{"formula": "BaAl₂C₂", "sg": "P3̄m1", "xc": "DFT-PBEsol", "single-crystal elastic constant C33 [GPa]": 258.4, "single-crystal elastic constant C44 [GPa]": 76.89, "polycrystalline Poisson's ratio ν (Hill average)": 0.201, "polycrystalline longitudinal sound velocity [km s⁻¹]": 6.845, "transverse wave speed cT in a polycrystalline solid [km s⁻¹]": 4.187, "Debye characteristic temperature from elastic data [K]": 557.4}
{"formula": "Nb₅GaSi₂", "sg": "I4/mcm", "xc": "DFT-r2SCAN", "perceptual lightness L*": 76, "color coordinate a*": 1, "CIE b*": 1, "C* value in CIELAB color space": 1}
{"formula": "Hf2Nb2Zn", "sg": "I4/mmm", "xc": "DFT-r2SCAN", "plasma energy [eV]": 5.15, "RMS Fermi velocity [×10⁵ m/s]": 4.22, "ρλ [×10⁻¹⁶ Ω m²]": 8.22, "ħω_p,min [eV]": 3.36, "ħω_p (max) [eV]": 5.84, "resistivity scaling figure of merit ρλ for the best axis [×10⁻¹⁶ Ω m²]": 6.30}
{"formula": "YZr₄O₉", "sg": "P1", "case": "substitutional S impurity at the O site (S_O) (site 4 of 9), 11.1% S doping", "xc": "DFT-r2SCAN", "cell length a [Å]": 5.482, "lattice parameter b [Å]": 6.059, "c [Å]": 6.245, "mean distance between the dopant and its 9 nearest neighbours [Å]": 2.796, "relative change in mean atomic volume [%]": 8.481}
{"formula": "Y2RhAs", "sg": "Amm2", "xc": "DFT-r2SCAN", "ρλ figure of merit along the worst transport axis [×10⁻¹⁶ Ω m²]": 371}
{"formula": "AcIF2", "sg": "P-3m1", "xc": "r²SCAN shifted to the HSE06 gap with spin–orbit coupling", "photon energy at which the direct absorption coefficient reaches 1 μm⁻¹ [eV]": 5.20, "computed absorption onset relative to the band gap [eV]": 0.15, "photon energy at which the direct absorption coefficient reaches 10 μm⁻¹ [eV]": 5.72, "direct optical absorption coefficient α at λ = 589 nm [per μm]": 0.00, "ideal PCE at 0.5 μm absorber thickness (direct transitions only) [%]": 0.0}
{"formula": "Sr₂IrZn₃Sn₄", "sg": "P4̄m2", "xc": "DFT-r2SCAN", "main component Vzz of the EFG tensor at Sr [×10²¹ V/m²]": -1.41, "EFG asymmetry parameter η at the Sr site": 0.52, "Sr quadrupolar coupling constant CQ (absolute value) [MHz]": 10.4, "highest Sr NQR frequency [MHz]": 1.69}
{"formula": "Ti₂Pd₂GaBi", "sg": "I4̄2d", "xc": "r²SCAN with spin–orbit coupling", "spin splitting of the valence band [meV]": 0.00, "magnitude of the conduction-band spin splitting [meV]": 17, "CB spin-splitting coefficient α [eV Å]": 0.28}
{"formula": "Sb₂Se₂Te", "sg": "R3̄m", "case": "+1% uniaxial strain parallel to [112̄0]", "xc": "DFT (LDA)", "V/N [Å3/atom]": 27.2, "experiment": "unstrained Sb2Se2Te (R3m): volume 28.79 Å³/atom (diffraction)"}
{"formula": "amorphous Si75K25 oxide", "xc": "r²SCAN+rVV10", "remark": "a learned potential made the glass; the cells have voids", "mass per unit volume [g cm⁻³]": 2.19}
{"formula": "antifluorite Rb₂S", "xc": "r²SCAN+rVV10 and r²SCAN", "electron polaron coupling constant α": 2.11, "binding energy of the electron polaron [meV]": 57, "electron polaron effective mass [m_0]": 0.53, "Fröhlich coupling constant α for holes": 7.25, "mean LO phonon frequency ωLO [meV]": 26}
{"formula": "rutile TiO2", "sg": "P42/mnm", "case": "Rh on Ti's site, in the growth that favours it most", "xc": "r²SCAN with HSE06 band edges", "remark": "further charges may be stable", "formation energy ΔEf with the Fermi level at the center of the bandgap [eV]": 0.22}
{"formula": "Pd2Sb", "sg": "Cmc21", "xc": "DFT-r2SCAN", "real part of the dielectric function at 633 nm": -6.8, "dielectric loss factor ε″ at 633 nm wavelength": 19}
{"formula": "Pb₂NbO₂(SeO₃)₂Cl", "sg": "P2₁", "case": "H interstitial (Hᵢ), Δμ at the growth limit of lowest defect ΔHf", "xc": "r²SCAN with HSE06 band edges", "defect formation energy of the +1 charge state for EF at the valence band edge [eV]": -1.69, "defect formation energy of the -1 charge state for EF at the valence band edge [eV]": 4.17}
{"formula": "HfSnO₃", "sg": "R3̄", "xc": "r²SCAN+rVV10 and r²SCAN", "electron polaron coupling constant α": 2.31, "binding energy of the electron polaron [meV]": 165, "electron polaron effective mass [m_0]": 1.8, "Fröhlich coupling constant α for holes": 1.60, "binding energy of the hole polaron [meV]": 114, "polaron-renormalised hole mass [m_0]": 0.75}
{"formula": "film of ScGa₂ on InAlP₂(110)", "xc": "DFT-r2SCAN", "interface energy [J m⁻²]": 0.49}